First-principles data

C16H17NO3S2 in P-1; HSE; calculated band gap: 3.13 eV
La3BeInS7 in P63; r²SCAN; calculated band gap: 2.05 eV
CaV2(HPO4)(PO4)2 in P21/c; r²SCAN+U; calculated band gap: 1.29 eV
La3TaS7 in Cmcm, +3% (001) biaxial strain; GGA-PBEsol; calculated band gap: 0.90 eV
rock-salt TiN in Fm-3m; HSE03; calculated band gap: 0.00 eV; vs experimental value: band gap = 0 eV (rock-salt (B1), a metal, no gap)
Tl3BSe3 in P21/m; HSE; calculated band gap: 1.23 eV
HfCd in P4/nmm; r²SCAN; calculated band gap: 0.00 eV
CaBi2O4 in C2/c; HSE; calculated band gap: 3.87 eV
RbK2MnH6 in Fm-3m; HSE; calculated band gap: 2.37 eV
K3InV2O8 in P-3m1; HSE; calculated band gap: 5.08 eV
MgLaPtIn3 in Pmma, -4.5% (001) biaxial strain; vdW-DF-C09; calculated band gap: 0.00 eV
Sn6SSe4Te in P3m1, with the lattice vectors of Ge6SSe4Te; HSE; calculated band gap: 0.00 eV
(11-20)-oriented RbLi2AcBi2 surface in P-3m1, 9.8 Å thick; r²SCAN; calculated band gap: 0.96 eV
PbSiGe2 in C2/m, uniaxially strained by +3% along [010]; optPBE-vdW; calculated band gap: 0.00 eV
LuCuB5O10 in Ibam; r²SCAN; calculated band gap: 1.76 eV
SrMn4Cm3O12 in Pm; HSE; calculated band gap: 0.00 eV
ZrSiC2 in P3m1; QSGW; calculated band gap: 1.29 eV
Na6Si3OS8 in P21/c; PBE0; calculated band gap: 5.26 eV; vs experimental value: Na6Si3OS8 (monoclinic): band gap = 3.57 eV
C8H6N2S6 in P21/c; HSE06+D3(BJ); calculated band gap: 1.11 eV
RbMnNpBr6 in P-31c; r²SCAN+U; calculated band gap: 2.84 eV
HfSnS4 in P3m1, +1.5% biaxial strain in the (0001) plane, other dimensions held; evGW0@r²SCAN; calculated band gap: 2.32 eV
Cu2GeS3 in P31m; HSE; calculated band gap: 0.00 eV; vs experimental value: Cu2GeS3 (Cc): band gap = 1.59 eV (exciton photoluminescence)
Ca3Mg2Cu2P4 in P-3m1; HSE; calculated band gap: 0.96 eV
Sc2Rh5P2 in P4/mmm; r²SCAN; calculated band gap: 0.00 eV
Sr4Te3 in R-3m; HSE; calculated band gap: 0.00 eV
(001)-oriented BaTeSe2 surface in C2/c, 7.2 Å thick; HSE; calculated band gap: 1.22 eV
LiMg4Os2H13 in P63/mmc; HSE; calculated band gap: 4.59 eV
RbZn2AsH2 in Cmcm; HSE; calculated band gap: 2.61 eV
Mg5S3Se2 in Cm; PBE0; calculated band gap: 4.57 eV
Ca2AgRh3O8 in R3m; r²SCAN; calculated band gap: 0.30 eV
CsAlH4 in F-43m; SCAN+rVV10; calculated band gap: 4.79 eV
B2NP in Pmn21; sX-LDA; calculated band gap: 0.63 eV